First-principles data

Compound, Symmetry, Case, observed, Theory, Remark, Result
La₆PtSe₃S₂, C2/m, -, -, r²SCAN+rVV10, -, elastic tensor component C44 62.0 GPa; elastic tensor component C55 28.5 GPa; elastic tensor component C66 27.8 GPa; elastic tensor component C15 13.2 GPa; elastic tensor component C25 -9.2 GPa; elastic tensor component C35 -8.3 GPa
NiSi₂ (nickel disilicide), Cmce, -, NiSi2 (Fm-3m): volume 13.17 Å³/atom (diffraction), vdW-DF2, -, V/N 14.3 Å³/atom
cubic ZnSe (110)/cubic Na₂Te (110) heterointerface, -, -, -, r²SCAN+rVV10 with HSE06 band edges, -, valence band discontinuity ΔEv (positive if higher in ZnSe) 0.0809 eV; conduction band discontinuity ΔEc (positive if higher in ZnSe) -0.297 eV
WMoTe₂Se₂, P3m1, -, -, r²SCAN shifted to the HSE06 gap+SOC, -, calculated offset of the absorption onset above the band gap 0.87 eV; direct-transition absorption onset at α = 10 × 10⁴ cm⁻¹ 1.65 eV; 589 nm absorption coefficient due to k-conserving transitions 24 per μm; ideal solar cell efficiency for a 0.5 μm thick absorber with direct absorption only 5.7 %
D019 Mg₀.₇₅Cd₀.₂₅, -, -, -, DFT (r2SCAN), -, bulk resistivity times mean free path along the axis where the product is largest 15.0 ×10⁻¹⁶ Ω m²
BaAg2Ga2, P4/nmm, -, -, DFT (r2SCAN), -, avg. Bader charge (Ba) 1.28 e; avg. Bader charge (Ag) -0.58 e; avg. Bader charge (Ga) -0.06 e
Cu₅Si (pentacopper silicide), P6̄2m, -, -, DFT (r2SCAN), -, V/N 11.5 Å³/atom
Y₂RuPt₃Ga₄, P4̄m2, -, -, DFT (r2SCAN), -, mean Bader basin volume V_Bader of Y 15.7 Å3; mean Bader basin volume V_Bader of Ru 19.9 Å3; mean Bader basin volume V_Bader of Pt 25.2 Å3; mean Bader basin volume V_Bader of Ga 13.9 Å3
BaLaAgS₃, Cmcm, -, -, r²SCAN+rVV10, -, dE_g/dP -22.6 meV/GPa; calculated band gap volume deformation potential 1.15 eV; calculated change in the smallest direct energy gap per unit volumetric strain 0.12 eV; bulk modulus 50.9 GPa
rhombohedral AlF₃ (101̄4) grown on rhombohedral SrCN₂ (011̄2), -, -, -, r²SCAN+rVV10, -, work per unit area to separate the interface into two free surfaces 1.14 J/m^2; minimum atom–atom distance between film and substrate 1.93 Å; interface dipole (ID) 3.67 eV
TiNb₅Rh₆, Immm, -, -, DFT (r2SCAN), -, main component Vzz of the EFG tensor at Ti -1.70 ×10²¹ V/m²; titanium electric field gradient (EFG) asymmetry parameter 0.48; magnitude of the Ti quadrupole coupling constant 10.2 MHz; highest pure quadrupole resonance frequency of titanium 2.13 MHz
MoFeNiRh, I-4m2, -, -, r²SCAN+SOC, -, orbital moment per Ni atom (M ∥ a) 0.011 μ_B
CdI2-type palladium ditelluride, -, -, -, r²SCAN+rVV10, -, 4d-projected local density of states at the Fermi level per eV per palladium atom 0.31; 5s-projected local density of states at the Fermi level per eV per tellurium atom 0.033; 5p-projected local density of states at the Fermi level per eV per tellurium atom 0.49
ThGeTe, I4/mmm, -, -, r²SCAN+SOC, "The undoped crystal's own electrons and holes change the coefficient by 10 μV/K or more up to 10²⁰ per cm³ at 300 K, up to 10²¹ at 600 K and up to 10²¹ at 900 K, and the second set's often at heavier doping and lower temperature too. Those values, of which some even have their sign reversed, hang on the overlap, and on giving electrons and holes the same relaxation time. r2SCAN can close a real gap. HSE06 gives these bands no gap", intrinsic electrical conductivity divided by the relaxation time at 600 K 180 ×10¹⁸ per Ω m s; intrinsic electrical conductivity divided by the relaxation time at 900 K 210 ×10¹⁸ per Ω m s
Na₃Nd₂DyTe₆, C2/m, -, -, r²SCAN+rVV10 shifted to the HSE06 gap, -, refractive index at 589 nm normal to the ab plane 2.80; b-axis refractive index at 589 nm 3.13; refractive index n along [100] at λ = 589 nm 3.13
Hf₂PtSSe₅, P3m1, -, -, hybrid DFT (HSE06), -, electron effective mass 0.48 m_e
PdPt₅B₂, Immm, on the lattice of PdNi5B2, -, hybrid DFT (HSE06), -, calculated energy gap 0.00 eV
U₂Co₃Si, P6₃/mmc, -, -, DFT (r2SCAN), -, bare Drude plasma energy 2.96 eV; lowest principal unscreened plasma frequency 2.29 eV; lowest plasmon energy 17.78 eV; total solar absorptance of an opaque surface 38 %; T_vis of a 10 nm film 13 %; spectral width of the hyperbolic regime 0.00 eV
Pt(001) on BiOCl(001) (matlockite structure), -, -, -, r²SCAN+rVV10, this method failed a lab check: a work of adhesion's change between two substrates, reversible work per unit area to separate the interface into two free surfaces 0.55 J/m^2; metal–substrate work of adhesion Wa (not exceeding 2σ_metal) 0.55 J/m^2; Young–Dupré contact angle 141 deg
ordered In₀.₅Al₀.₅N, Pna2₁, Fe incorporated on the In sublattice (FeIn), -, "the study of a defect (r²SCAN, against HSE06's band edges)", -, "defect formation energy for a midgap Fermi level, minimized over the allowed atomic chemical potentials 0.75 eV; mid-gap defect formation energy minimised over sites and allowed chemical potentials 0.75 eV"
C₁₄H₁₄O₃P₂S, P1̄, -, -, r²SCAN+rVV10, -, mean Bader basin volume V_Bader of C 11.8 Å3; mean Bader basin volume V_Bader of H 6.3 Å3; mean Bader basin volume V_Bader of P 4.4 Å3; mean Bader basin volume V_Bader of O 17.7 Å3; mean Bader basin volume V_Bader of S 25.4 Å3
In2Se5, C2/m, "(40-1) surface, ending in Se over Se and In", -, r²SCAN+rVV10, -, displacement of surface selenium atoms away from the middle of the slab 0.00 Å
SrHgSi, P6₃/mmc, -, -, hybrid DFT (HSE06), -, lowest zone-center optical phonon frequency (negative if imaginary) 53.61 cm⁻¹
TiAuZn₂, P4/mmm, -, -, DFT (PBEsol), -, electronic density of states near the Fermi level (within about 0.2 eV) 0.924 states/eV per atom; Fermi velocity averaged over the Fermi surface 3.653 10⁵ m/s; G_VRH 41.16 GPa; E_VRH 111.8 GPa; elastic stiffness coefficient c11 158.8 GPa; elastic stiffness coefficient c12 132.0 GPa